First-principles data

Ag₃BiMg₄ (#123) was studied in r²SCAN, where its net moment equals 0.0 μB/atom.

AuGaTe₂ (#72) was studied in r²SCAN+rVV10, where its energy of formation equals -0.3 eV/atom.

BiCa₂Pt₂ (#15) was studied in r²SCAN, where its net moment equals 0.0 μB/atom.

TcAl (P4/mmm) was studied in r²SCAN, where its volume equals 14 Å³/atom.

Within PBE+D3, MgSe₄Zn₃ (#8) is found to have a hole mass (harmonic mean over directions) of 0.317 m_e and an energy of mixing from ZnSe and MgSe in the P63mc structure of 7.736 meV/atom.

Within r²SCAN, CaGe₃Pd (#107) is found to have a net moment of 0.0 μB/atom.

CuZr₂ (#64) was studied in r²SCAN, where its energy of formation equals 0.1 eV/atom. Experiment gives CuZr2 (I4/mmm) a formation enthalpy of -32.85 kJ/mol (high-temperature calorimetry).

CsMn2Be2As3 (Pmma) was studied in r²SCAN+rVV10, where its net moment equals 0.0 μB/atom.

Within PBE, B₃Ca₂H₁₃ (#6) is found to have a net moment of 0.0 μB/atom.

Within r²SCAN, Bi₂KO₆V (#1) (NM calculation) is found to have a volume of 16 Å³/atom.

Within r²SCAN, orthorhombic potassium thioantimonate is found to have an electronic permittivity by r2SCAN of 3.71.

Within r²SCAN, NaCuMn3Se4 (Cmme) is found to have a density of 4.23 g/cm³ and a cohesive energy of 3.59 eV/atom.

Within a calculation of effective masses (r²SCAN on HSE06's structure, without spin-orbit coupling), Mg₆N₂PSb (#123) is found to have a mean hole mass of 0.42 mₑ, a density-of-states mass of the electrons of 0.65 mₑ, an electron mass in the lightest direction of 0.28 mₑ, an electron mass in the heaviest direction of 0.32 mₑ, an electrons' distance to the next band at their edge of 1.26 eV and a density-of-states mass of the holes of 0.98 mₑ.

calcium chloride (#225) was studied in r²SCAN+rVV10, where its lowest optical vibration equals 166 cm⁻¹ and its width of negative permittivity between 30 and 330 cm⁻¹ equals 119 cm⁻¹.

Within HSE06, K2NaInF6 (Fm-3m) is found to have an energy of formation of -2.8 eV/atom.

Within r²SCAN+rVV10, C₆InSe₂Sr (#143) is found to have a density of 3.96 g/cm³, an energy above competing phases of 54 meV/atom, a cohesive energy of 6.18 eV/atom and a states at Fermi level of 0.01 per eV per atom.